HSE06 run on Ni₂CrSnO₆ (No. 146) finished: calculated band gap = 0.00 eV
HSE06+D3 run on CdCr₂Se₄ spinel (remark: D3 may have made this false) finished: calculated band gap = 1.33 eV [observed: optical gap = 1.32 eV (spinel, 298 K, optical absorption edge)]
MVS run on ZrTa₂Mo₂C₅ (No. 12), (100) in-plane biaxial strain of +3% finished: calculated band gap = 0.00 eV
HSE06 run on Mg2TiGeN4 (Pmn21) finished: calculated band gap = 3.98 eV
HSE06 run on monoclinic GaAlO3 (C2/m) finished: calculated band gap = 5.14 eV [observed: GaAlO3 (alloy, R-3c): band gap = 6.45 eV (film, XPS energy-loss onset)]
HSE06 run on CoSeO4·5H2O (P-1) finished: calculated band gap = 4.47 eV
HSE06 run on HoCuGe (No. 186) (remark: 4f levels left out) finished: calculated band gap = 0.00 eV
HISS run on W₅Ti₃ (No. 115) finished: calculated band gap = 0.00 eV
HSE06 run on Sr₃W₂O₉ (No. 166) finished: calculated band gap = 3.98 eV
HSE06 run on HgIF (P21/m) finished: calculated band gap = 1.74 eV
HSE06 run on KWF₅ (No. 15) finished: calculated band gap = 2.59 eV
HISS run on (11-20) Cu₆Al surface (No. 166), 5.2 Å thin film finished: calculated band gap = 0.00 eV